Calculated properties

Q: What does the RPA on formation and cohesion (on r2SCAN's orbitals) give for Li4B2O5 [C2/c, No. 15]?
A: The RPA atomization energy per atom is 5.13 eV per atom and the formation energy from exact exchange plus RPA correlation (EXX+RPA) is -2.479 eV per atom.

Task: estimate the r2SCAN+rVV10 with HSE06 band edges result for Sr3GeO(100) grown on cubic zirconia(110).
Answer: valence band offset ΔEv (positive if lower in ZrO2) 4.09 eV and conduction band offset ΔEc (positive if lower in ZrO2) -0.25 eV

Task: estimate the r2SCAN+U result for LiNiO2 [C2/m, No. 12].
Answer: bulk/shear modulus ratio 1.64, longitudinal wave velocity 7.14 km s⁻¹, transverse sound velocity 4.14 km s⁻¹, mean sound velocity vm 4.59 km s⁻¹, Debye temperature (ΘD) 673 K and lower limit of lattice thermal conductivity 2.1 W/m·K

Q: What does r²SCAN give for Ta9As2S6 [P-62m, No. 189]?
A: The magnetic moment is 0.00 μB/atom.

Task: estimate the HSE result for EuLu2Se4 [Pnma].
Answer: theoretical E_gap 1.74 eV
Experimentally, EuLu2Se4 (Pnma) has a band gap of 1.7 eV (optical).

Task: estimate the WC result for LaInS2 [R-3m, No. 166] ((0001) in-plane biaxial strain of +1.5%).
Answer: theoretical minimum direct energy gap 1.964 eV

Q: What does r2SCAN+U give for GdMo16O44 [P1, No. 1]?
A: The rigidity modulus is 27.9 GPa, the elastic modulus (E) is 66.5 GPa, the Poisson ratio (ν) is 0.19, the ρ_calc is 4.17 g/cm3, the bulk modulus is 33.4 GPa and the Ranganathan–Ostoja-Starzewski anisotropy index is 0.61.

Q: What does r2SCAN+rVV10 give for YUSe4 [C2/m, No. 12]?
A: The maximum sphere-projected spin moment is 1.36 μ_B.

Q: What does SevenNet-0 (machine-learned potential) give for Ga2NAs [R3m, No. 160] ((0001) in-plane biaxial strain of -0.8%)?
A: The volume per atom is 17.8 Å3/atom.

Task: estimate the r2SCAN shifted to the HSE06 gap result for Ba2RuO5 [I4mm].
Answer: RI at 589 nm (polarization ⊥ c) 2.30 and refractive index nc at 589 nm 2.25

Q: What does r2SCAN+rVV10 give for AlBN2 [Cm] (-1.5% biaxial strain in the (001) plane)?
A: The a-axis lattice constant is 5.549 Å, the b is 2.670 Å, the unit cell dimension c is 4.832 Å, the ρ_calc is 3.140 g/cm3, the ⟨dNN⟩ is 1.576 Å and the minimum distance from N to its nearest neighbors is 1.493 Å.

Task: estimate the r2SCAN with HSE06 band edges result for B vacancy in cristobalite-type BPO4 [I-4] (remark: further charges may be stable).
Answer: charge-state transition level (2-/3-) referenced to the VBM 5.75 eV and charge-state transition level (2-/3-) under the CBM 3.76 eV

Task: estimate the r²SCAN result for SrNb [Pbcm].
Answer: enthalpy of formation 0.12 eV per atom

Q: What does r2SCAN+rVV10 give for K3Cr2HfSe6 [C2/m]?
A: The magnitude of the spin contribution to the chromium magnetic moment in the presence of SOC is 3.32 μ_B and the total spin magnetic moment with spin-orbit coupling is 7.00 μB per formula unit.

Q: What does a learned potential, harmonic, on a structure that the potential relaxed and DFT didn't give for TeO2 [Pnma, No. 62]?
A: The lowest Γ-point optical phonon frequency from a machine-learned potential (negative if imaginary) is -121 cm⁻¹, the highest Γ-point phonon frequency without LO-TO splitting (machine-learning potential) is 837 cm⁻¹, the MLIP-predicted frequency of the softest cell-doubling mode (negative for an unstable mode) is -96 cm⁻¹, the wavenumber of the largest imaginary mode from a machine-learned force field (written as negative, 0 if absent) is -121 cm⁻¹ and the maximum phonon frequency (machine-learning potential) is 842 cm⁻¹.
In the lab, TeO2 (alpha-TeO2 tetragonal, P41212) shows a highest zone-centre phonon of 784 cm⁻¹ (single crystal, polarized Raman).

Task: estimate the r2SCAN+rVV10 result for Ba2SrSbN [P4/mmm, No. 123].
Answer: volume per atom 31.2 Å3/atom

Task: estimate the r2SCAN + SOC result for p-type transport in Ca5Ga6O14 [Cmc21, No. 36] (remark: The holes are so heavy that they may hop rather than move in bands, which the calculation assumes).
Answer: max. power factor/τ (T = 300 K) 9.3 ×10¹⁰ W/(m K² s), max. power factor/τ (T = 600 K) 9.5 ×10¹⁰ W/(m K² s) and max. power factor/τ (T = 900 K) 8.8 ×10¹⁰ W/(m K² s)

Q: What does r2SCAN+U give for Na2CuV2O8 [P21, No. 4] (remark: the magnetic order is undecided)?
A: The max. atomic moment is 0.77 μ_B, the μ0M is 0.07 T and the energy of the lowest non-ferromagnetic order relative to the ferromagnetic state is 0.0 meV per magnetic atom.

Q: What does r2SCAN+rVV10 give for the silver chloride (100)/barium tungstate (001) interface?
A: The work of separation is 0.726 J/m^2, the closest atomic contact across the interface is 2.34 Å and the interface dipole (ID) is 0.324 eV.

Task: estimate the r²SCAN result for the 193Ir Mössbauer spectrum of Y8IrIn3 [P63mc].
Answer: δIS (Ir, rel. to Ir metal) 2.37 mm/s

Q: What does HSE give for RbAgCl4 [C2/c, No. 15]?
A: The theoretical Eg^dir is 2.27 eV and the theoretical band gap with SOC is 2.22 eV.

Task: estimate the r²SCAN result for CrCuAu6 [P4/mmm, No. 123].
Answer: theoretical E_gap 0.00 eV

Q: What does r²SCAN give for KLiNd2Mo4O16 [C2/c] (remark: 4f levels left out)?
A: The E above hull is 0.0 meV per atom and the ρ_calc is 4.85 g/cm3.

Q: What does GW (G0W0@r2SCAN) give for C4H4TlI3N2 [P-1, No. 2] (+0.75% uniaxial strain parallel to [010])?
A: The theoretical E_gap is 3.97 eV.

Q: What does r²SCAN give for Mg4Ir2In5 [P2/m, No. 10]?
A: The ε″ (interband, 0.5 eV) is 140, the ε″ (interband, 0.75 eV) is 77, the ε″ (interband, 1 eV) is 60, the ε″ (interband, 1.25 eV) is 39, the ε″ (interband, 1.5 eV) is 30 and the ε″ (interband, 2 eV) is 22.

Task: estimate the r²SCAN result for LaW2Ge2C [P4/mmm].
Answer: electric field gradient Vzz at Ge 5.84 ×10²¹ V/m², ηQ(Ge) 0.00, magnitude of CQ(Ge) 27.7 MHz, position of the highest-frequency peak in the germanium NQR spectrum 4.61 MHz, electric field gradient Vzz at C 2.67 ×10²¹ V/m² and ηQ(C) 0.00

Q: What does r²SCAN give for YCo3Ga2 [P6/mmm, No. 191] (remark: metallic, and in good metals electrons carry most of the heat)?
A: The bulk/shear modulus ratio is 2.25, the longitudinal wave velocity is 5.26 km s⁻¹, the transverse sound velocity is 2.78 km s⁻¹, the mean sound velocity vm is 3.11 km s⁻¹, the Debye temperature (ΘD) is 377 K and the lower limit of lattice thermal conductivity is 1.0 W/m·K.

Task: estimate the r²SCAN result for Sn3SiO8 [P3221].
Answer: magnetic moment 0.00 μB/atom

Task: estimate the r²SCAN result for Ru2Ir [Cm, No. 8].
Answer: theoretical band gap with SOC 0.00 eV

Task: estimate the r²SCAN result for Fe4CoB2P [I4/mcm].
Answer: unscreened plasma energy of the conduction electrons 3.70 eV, smallest principal value of unscreened ħω_p 3.40 eV, solar-weighted absorptance of an optically thick sample 42 %, visible light transmittance of a 10 nm film 25 % and average interband contribution to Im(ε) in the 800–2500 nm range 39

Q: What does r²SCAN give for La4PdAu [P4/mcc]?
A: The magnitude of CQ(Pd) is 48.7 MHz and the position of the highest-frequency peak in the palladium NQR spectrum is 14.6 MHz.

Task: estimate the r²SCAN result for Li2PdPtH6 [R-3].
Answer: density of states at the Fermi energy including spin-orbit interaction 0.11 per eV per atom